Q: What does r2SCAN with spin–orbit coupling give for orthorhombic CrInO4 in Cmcm, orthorhombic?
A: The orbital magnetic moment of chromium with spins along the b axis is -0.003 μB and the orbital moment per Cr atom (M ∥ a) is -0.018 μB.

Task: estimate the r2SCAN meta-GGA result for L12 Pd3Fe.
Answer: total magnetic moment per atom 1.11 Bohr magnetons per atom
Measurements on it find a saturation moment per atom of 1.09 μB (experimental moment per formula unit).

Task: estimate the r2SCAN meta-GGA result for hexagonal Sn2ZnHf6 in P-62m, hexagonal.
Answer: formation energy per atom -0.33 eV atom⁻¹

Task: estimate the r2SCAN with spin–orbit coupling result for positive charge carriers (holes) in tetragonal Ge in P4_32_12, tetragonal (remark: The undoped crystal's own electrons and holes change the coefficient by 10 μV/K or more up to 10¹⁸ per cm³ at 600 K and up to 10¹⁹ at 900 K, and the second set's often at heavier doping and lower temperature too. Those values hang on the gap, and on giving electrons and holes the same relaxation time. r2SCAN usually makes a gap too narrow. HSE06 gives these bands a gap of 0.93 eV).
Answer: Seebeck coefficient (1e+18 cm⁻³ doping, 900 K) 8 μV K⁻¹, Seebeck coefficient (1e+19 cm⁻³ doping, 900 K) 459 μV K⁻¹, Seebeck coefficient (1e+20 cm⁻³ doping, 900 K) 305 μV K⁻¹ and Seebeck coefficient (1e+21 cm⁻³ doping, 900 K) 132 μV K⁻¹

Task: estimate the r2SCAN meta-GGA result for monoclinic Rh2KO4 in Pm, monoclinic.
Answer: spin polarization ratio at the Fermi level 0.0 %

Q: What does r2SCAN+rVV10 give for monoclinic CuH2P2O7 in C2/c, monoclinic?
A: The energy above the hull (EAH) is 14 meV per atom, the atomisation energy per atom is 4.77 eV atom⁻¹ and the theoretical density is 3.19 g cm⁻³.

Task: estimate the AK13 result for tetragonal PtFeHf2Sb2 in I-42d, tetragonal (under biaxial strain of +2.4% in the (001) plane, other dimensions fixed) (remark: doubtful: the result may have an error that comes from the set-up or the analysis).
Answer: electron band mass 1.14 m0

Task: estimate the HSE06 with spin–orbit coupling result for n-type conduction in wadsleyite (Mg2SiO4) in Imma, orthorhombic.
Answer: max. power factor/τ (T = 300 K) 2.6 ×10¹⁰ W/(m K² s), max. power factor/τ (T = 600 K) 7.3 ×10¹⁰ W/(m K² s) and max. power factor/τ (T = 900 K) 13 ×10¹⁰ W/(m K² s)

Q: What does r2SCAN meta-GGA give for monoclinic NpCu2K2S4 in C2/m, monoclinic?
A: The net magnetization is 0.17 T.

Q: What does r2SCAN meta-GGA give for tetragonal InAuCa2 in P4/mmm, tetragonal?
A: The plasma frequency is 5.57 eV, the root-mean-square Fermi velocity is 7.39 ×10⁵ m/s, the product of resistivity and mean free path is 13.4 ×10⁻¹⁶ Ω m², the minimum plasma frequency is 4.93 eV, the max. plasma freq. is 5.86 eV and the best-axis ρλ is 12.7 ×10⁻¹⁶ Ω m².

Task: estimate the HISS result for a (110)-oriented tetragonal PdTa surface in P4/mmm, tetragonal (slab thickness = 9.8 Å).
Answer: work function φ 4.17 eV

Task: estimate the r2SCAN+rVV10 result for monoclinic ULaRb2Te4 in P2/m, monoclinic.
Answer: hole effective mass along the b axis 1.9 m0 and hole band mass in a direction inclined at 4° to [100] 8.0 m0

Task: estimate the HSE06 hybrid DFT result for monoclinic Pb2KRb2F7 in C2/m, monoclinic.
Answer: calculated electronic band gap 4.89 eV

Q: What does r2SCAN meta-GGA give for the Ir 4f core level of MnP-type IrSi in Pnma, orthorhombic (reference: iridium, in space group 225)?
A: The binding energy relative to the Fermi level is 60.26 eV, the chemical shift of the core level is -0.54 eV, the initial-state shift is -0.89 eV and the core-level shift due to final-state effects is 0.34 eV.

Task: estimate the r2SCAN+rVV10 result for orthorhombic MgSr2As2 in Ibam, orthorhombic.
Answer: number of 4s electrons per arsenic atom in filled states 1.8, DOS-weighted average of E − E_VBM over occupied As 4s states -9.58 eV, number of 4p electrons per arsenic atom in filled states 5.0 and DOS-weighted average of E − E_VBM over occupied As 4p states -1.42 eV

Q: What does r2SCAN meta-GGA give for cubic Hf4N in Pm-3m, cubic?
A: The ħω_p (intraband, unscreened) is 4.14 eV, the lowest plasmon energy ħω_pl is 12.63 eV, the plasmonic figure of merit −ε′/ε″ at 633 nm is 0.03, the solar energy absorption of an opaque layer is 46 %, the visible transmittance T_vis at a film thickness of 10 nm is 29 % and the mean interband ε″ (800–2500 nm) is 27.

Q: What does r2SCAN meta-GGA give for trigonal ordered Ba0.5Sr0.5Co2O4 in P-3, trigonal (under uniaxial strain of -1.5% in the [0001] direction)?
A: The maximum local spin moment is 2.557 μB.

Q: What does r2SCAN meta-GGA give for tetragonal Au2YSi2 in I4/mmm, tetragonal?
A: The electron–phonon coupling constant λ is 0.39, the share of the total EPC constant due to the three lowest-frequency phonon branches is 27 %, the superconducting transition temperature is 0.17 K, the anisotropic superconducting transition temperature is 0.19 K, the McMillan Tc is 0.20 K and the superconducting transition temperature from the Allen–Dynes formula is 0.20 K.

Task: estimate the r2SCAN meta-GGA result for Tm5S7 in C2/m.
Answer: elastic stiffness C11 143 GPa, elastic stiffness C12 58.0 GPa, elastic stiffness C13 61.7 GPa, elastic stiffness C22 171 GPa, elastic stiffness C23 47.2 GPa and elastic stiffness C33 148 GPa

Q: What does r2SCAN meta-GGA give for trigonal Zn7Au2 in P-3m1, trigonal?
A: The formation energy per atom is -0.07 eV atom⁻¹.

Task: estimate the DFT-LDA result for Fe replacing Cr (FeCr) in orthorhombic Au5Cr in Cmmm, orthorhombic (substituted fraction x = 1/4).
Answer: D(E) averaged from about 0.4 eV below to about 0.4 eV above EF 0.510 states/eV per atom, total spin moment per cell 1.175 μB and maximum local spin moment 3.637 μB

Q: What does r2SCAN meta-GGA give for monoclinic RhCr3As4 in P2/m, monoclinic?
A: The volume is 16.6 Å3/atom.

Q: What does HSE06 hybrid DFT give for orthorhombic ordered Sr0.5Ca0.5CO3 in Pmc2_1, orthorhombic?
A: The calculated electronic band gap is 6.79 eV.

Q: What does r2SCAN meta-GGA give for monoclinic Y4AsPSe2 in P2/m, monoclinic?
A: The elastic stiffness C44 is 69.6 GPa, the elastic stiffness C55 is 68.6 GPa, the elastic stiffness C66 is 56.2 GPa, the elastic stiffness C15 is -21.2 GPa, the elastic stiffness C25 is 21.7 GPa and the elastic stiffness C35 is 0.2 GPa.